Benchmark for SrRu2As2 (I4/mmm)

Band gap. Measurements give 0 eV (a metal, no gap). Calculations give 0.00 eV with r²SCAN, 0.00 eV with TPSS, 0.00 eV with optB88-vdW, 0.00 eV with GGA-PBEsol, 0.00 eV with LDA, 0.00 eV with rev-vdW-DF2, 0.00 eV with SCAN, 0.00 eV with PBEsol+DMFT, 0.00 eV with GGA-PBE, 0.00 eV with r2SCAN+rVV10, 0.00 eV with HSEsol, 0.00 eV with AM05, 0.00 eV with HSE and 0.00 eV with PBEsol+SOC.

Lattice constant a. Experiment gives 4.171 Å (ThCr2Si2-type tetragonal, powder XRD). Calculations give 4.168 Å with r²SCAN, 4.207 Å with GGA-PBE and 4.165 Å with GGA-PBEsol.

Lattice constant c. Experiment gives 11.184 Å (ThCr2Si2-type tetragonal, powder XRD). Calculations give 11.43 Å with r²SCAN, 10.98 Å with GGA-PBEsol and 11.36 Å with GGA-PBE.

Debye temperature. Experiment gives 271 K (ThCr2Si2-type tetragonal, ceramic, calorimetric, low-temperature heat capacity). Calculations give 276 K with PBE, from the elastic constants, 295 K with r²SCAN and 309.4 K with GGA-PBEsol.

Heat capacity at 300 K. In the lab it is 120 J/(mol K) (heat capacity, polycrystal, 295 K, PPMS calorimetry). Calculations give 120.2 J/(K mol SrRu2As2) with GGA-PBEsol.